DFT-LDA run on tetragonal BeGaAlSe4 (beryllium gallium aluminum selenide) in I-4, tetragonal finished: volume = 21.4 Å3/atom
vdW-DF-C09 run on tetragonal intermetallic K2MgCdBi2 in P-4m2, tetragonal finished: volume = 32.2 Å3/atom
r2SCAN meta-GGA run on orthorhombic intermetallic Fe3IrCd in Cmcm, orthorhombic finished: volume = 14.7 Å3/atom
r2SCAN meta-GGA run on monoclinic Na3Y2PuS6 (sodium yttrium plutonium sulfide) in C2/m, monoclinic finished: volume = 23.1 Å3/atom
r2SCAN meta-GGA run on GdPd2Ga in Pnma finished: volume = 18.5 Å3/atom
MACE-MPA-0 (machine-learned potential) run on BeCdGeS3O in P1, -2% biaxial strain in the (010) plane finished: volume = 18.6 Å3/atom
r2SCAN meta-GGA run on orthorhombic AgAuO2 (silver gold oxide) in Pmmm, orthorhombic finished: volume = 15.2 Å3/atom
r2SCAN meta-GGA run on monoclinic W2MoAl4Ge2 (tungsten molybdenum aluminum germanide) in C2, monoclinic finished: volume = 15.0 Å3/atom
r2SCAN+rVV10 run on monoclinic Zn3Sb2P4 in P21, monoclinic finished: volume = 23.0 Å3/atom
HISS run on hexagonal intermetallic SrCaPt6Ga4 in P6/mmm, hexagonal finished: volume = 17.9 Å3/atom
vdW-DF2 run on tetragonal cobalt distannide in I4/mcm, tetragonal, -0.8% biaxial strain in the (100) plane finished: volume = 20.7 Å3/atom; vs lab value: unstrained CoSn2 (I4/mcm): volume 18.42 Å³/atom (diffraction)
GGA-PBEsol run on tetragonal SrNi2Si2 (strontium nickel silicide) in I4/mmm, tetragonal, -2.4% biaxial strain in the (001) plane finished: volume = 15.8 Å3/atom
HSE06 hybrid DFT run on triclinic Ag15Ge2P15N32 in P1, triclinic finished: volume = 11.2 Å3/atom
WC run on rhombohedral La2AlInO6 (lanthanum aluminum indium oxide) in R-3, rhombohedral finished: volume = 12.4 Å3/atom
r2SCAN+D3(BJ)-ATM run on AlGaO2 in Cc finished: volume = 14.9 Å3/atom
r2SCAN+rVV10 run on monoclinic La4SbTe2Se in P2/m, monoclinic finished: volume = 32.6 Å3/atom